Calculated properties

| Formula | Symmetry | System | expt. | Method | Remark | Result |
|---|---|---|---|---|---|---|
| Ca3AlP3 | Pnma | absolute temperature 600 K | - | r2SCAN | - | lattice heat conductivity 1.7 W/m-K; κ_lat without phonon-isotope scattering 1.8 W/m-K; phonon thermal conductivity for a grain size of 100 nm 1.5 W/m-K; phonon thermal diffusivity 0.99 mm²/s; constant-volume volumetric heat capacity ρc_v 1.77 MJ/(m³ K); heat-capacity-weighted anharmonic linewidth (% of frequency) 2.9 |
| Sr3PdZn | P21/m | - | - | r2SCAN | - | 450 nm reflectance 47 %; 550 nm reflectance 55 %; 633 nm reflectance 56 %; 650 nm reflectance 55 % |
| Rb2WSCl5 | I4mm | - | - | r²SCAN+U+rVV10 | - | NN W–S separation 2.15 Å; NN W–Cl separation 2.41 Å; NN Rb–Cl separation 3.47 Å |
| V3ICl7 | P3m1 | - | - | r²SCAN+U+rVV10 | - | V 3d partial density of states at the Fermi level per eV per V atom 0.93; I 5p partial density of states at the Fermi level per eV per I atom 0.004; Cl 3p partial density of states at the Fermi level per eV per Cl atom 0.076 |
| Zn4Se3S | P-43m | interstitial S diffusion, path: the easiest | - | HSE06 on a learned potential's paths | - | migration energy barrier 0.56 eV |
| tin disulfide (SnS2) | Fd-3m | - | SnS2 (P-3m1): band gap 2.28 eV (single crystal, XPS and inverse photoemission) | r²SCANh | - | computed electronic band gap 2.13 eV |
| SrIn2As2 | P63/mmc | at 300 K | - | r²SCAN+rVV10 | - | cubic force at classical thermal amplitudes (% of harmonic) 19; four-phonon scattering as a percentage of all scattering of heat-carrying phonons 7; coherence contribution to lattice thermal conductivity in percent 2 |
| TaMo2 | I4/mmm | (1 0 3) slab | - | r²SCAN+rVV10 | - | surface formation energy 3.37 J m⁻² |
| Ruddlesden-Popper Sr3Mo2O7 | - | - | - | r²SCAN, with independent particles | - | extinction coefficient κ of the film at a wavelength of 365 nm 0.13; thin-film refractive index (n) at λ = 365 nm 2.01 |
| HgBeSe2 | I-42d | Al incorporated on the Be sublattice | - | HSE06 | - | E(0/+1) - E_VBM 1.86 eV; E_CBM - E(0/+1) 0.00 eV |
| Hf3Cu4Si4 | Immm | - | - | r2SCAN | - | electronic density of states at the Fermi level N(EF) 0.26 per eV per atom |
| Pb(001) on a bixbyite-structured In2O3(110) substrate | - | - | - | r²SCAN+rVV10 | this method failed a lab check: a work of adhesion's change between two substrates | work of separation W_sep 0.940 J m⁻²; W_adh (upper limit 2 × metal surface energy) 0.933 J m⁻²; Young contact angle θY 0 ° |
| LiGaPo2 | I-42d | - | - | HSE06 | - | computed electronic band gap 1.39 eV |
| Na2CdBr4 | Cmmm | - | - | SevenNet-l3i5 (machine-learned potential) | - | Hill-averaged shear modulus GH 7.36 GPa; E_VRH 18.89 GPa; Poisson's ratio νH in the Hill approximation 0.283; vL (polycrystal) 2.577 km s⁻¹; polycrystalline shear wave velocity 1.417 km s⁻¹; Debye characteristic temperature from elastic data 149.8 K |
| PbFCl-type barium hydride bromide | - | - | - | r²SCAN+rVV10 | - | NN Ba–H separation 2.67 Å; NN Ba–Br separation 3.38 Å |
| Ba2InPO6 | Fm-3m | under biaxial strain of +0.75% in the (001) plane | - | r2SCAN | - | lowest ω_opt(Γ) (< 0 if imaginary) 140.8 cm^-1 |
| GdMgZn2 | Fm-3m | - | - | r2SCAN | - | colour parameter L* 79; redness (a*) -2; b* 6; CIELAB chroma C* 6 |
| TiRu5Al4 | P4/mmm | at p = 5 GPa | - | r2SCAN | - | atomic volume 13.2 Å³ per atom |
| Tl2NpPu2S6 | C2/m | - | - | r²SCAN+rVV10 shifted to the HSE06 gap | - | static index of refraction (electronic only) 2.59; high-frequency dielectric constant 6.69; 589 nm refractive index 3.26; optical birefringence (λ → ∞) 0.345; Δn at 589 nm 1.258; direct absorption edge (α = 1 μm⁻¹) 1.85 eV |
| MgHgSn2P4 | I-4 | - | - | r²SCAN+rVV10 shifted to the HSE06 gap | - | refractive index for 589 nm light polarised normal to the c axis 3.75; real part of the refractive index for E ∥ c at 589 nm 3.76 |
| Sb3AsO6 | P21 | - | - | r²SCAN+rVV10 | - | atomic volume 16.7 Å³ per atom |
| CrMn6SnN2 | P4/mmm | - | - | r2SCAN | - | net spin moment 0.46 μB per atom |
| NbNi2Pd | Pmmn | - | - | r2SCAN | - | number of electrons in occupied 4d states per Nb atom 4.3; barycentre of the filled part of the Nb 4d band referenced to the Fermi energy -3.09 eV; number of electrons in occupied 3d states per Ni atom 8.8; barycentre of the filled part of the Ni 3d band referenced to the Fermi energy -2.01 eV; number of electrons in occupied 4d states per Pd atom 9.2; barycentre of the filled part of the Pd 4d band referenced to the Fermi energy -4.07 eV |
| indium tin zinc aluminum oxide glass (In0.67Sn0.18Zn0.09Al0.06O1.545) | - | - | - | r²SCAN+rVV10 | a learned potential made the glass | isochoric specific heat capacity from harmonic phonons at 500 K 0.440 kJ/(kg K); isochoric specific heat capacity from harmonic phonons at 600 K 0.453 kJ/(kg K) |